{"formula": "rhombohedral TlZn₄P₃", "sg": "No. 166", "xc": "DFT-r2SCAN", "reflectivity at 450 nm [%]": 47, "reflectivity at 550 nm [%]": 40, "reflectivity at 633 nm [%]": 38, "reflectivity at 650 nm [%]": 37}
{"formula": "rhombohedral ordered LiTa₀.₂₅Nb₀.₇₅O₃", "sg": "No. 146", "case": "W substituting for Ta", "xc": "r²SCAN with HSE06 band edges", "remark": "further charges may be stable", "E_ZPL (hole capture, initial charge 0) [eV]": 4.20, "Franck–Condon relaxation energy on hole trapping by the 0 charge state [eV]": 0.63, "mean phonon energy of the q → q + 1 hole-capture transition with q = 0 [meV]": 62, "Huang–Rhys factor (lower bound) for hole capture in the 0 charge state": 10.2, "classical NMP hole-capture barrier (initial charge state 0) [eV]": 5.07, "free-to-bound emission peak (radiative hole capture, initial q = 0) [eV]": 3.57}
{"formula": "monoclinic WO₃", "sg": "No. 14", "xc": "rev-vdW-DF2", "lattice parameter a [Å]": 7.483, "lattice constant b [Å]": 7.423, "c-axis lattice parameter [Å]": 10.557, "beta [degrees]": 133.77, "expt.": "a = 7.297, b = 7.528, c = 7.68 Å (monoclinic, powder, P21/n setting, XRD Rietveld refinement, on the paper's own axes)"}
{"formula": "orthorhombic AgGd₂RbS₄", "sg": "No. 63", "xc": "r²SCAN+rVV10", "electric field gradient Vzz at Rb [×10²¹ V/m²]": 1.21, "ηQ(Rb)": 0.67, "Rb quadrupolar coupling constant CQ (absolute value) [MHz]": 3.90, "highest pure quadrupole resonance frequency of rubidium [MHz]": 2.09, "electric field gradient Vzz at Ag [×10²¹ V/m²]": -3.85, "ηQ(Ag)": 0.55}
{"formula": "reidite (ZrSiO4)", "sg": "I41/a", "case": "N on O's site", "xc": "r²SCAN with HSE06 band edges", "remark": "further charges may be stable", "E_ZPL (electron capture, initial charge 0) [eV]": 3.42}
{"formula": "tetragonal Zn₃Ti₂", "sg": "No. 139", "xc": "DFT-r2SCAN", "electric field gradient Vzz at Ti [×10²¹ V/m²]": 1.70, "ηQ(Ti)": 0.00, "Ti quadrupolar coupling constant CQ (absolute value) [MHz]": 10.1, "highest pure quadrupole resonance frequency of titanium [MHz]": 2.17}
{"formula": "monoclinic Bi₂In₅Te", "sg": "No. 8", "case": "(110)-oriented surface, terminated by a half-occupied layer of InBi over In", "xc": "r²SCAN+rVV10", "E_vac − EF [eV]": 4.1}
{"formula": "monoclinic ordered Na₂AlTa₀.₅Nb₀.₅O₅", "sg": "No. 6", "xc": "PBE0", "ΔHf [eV/atom]": -2.7}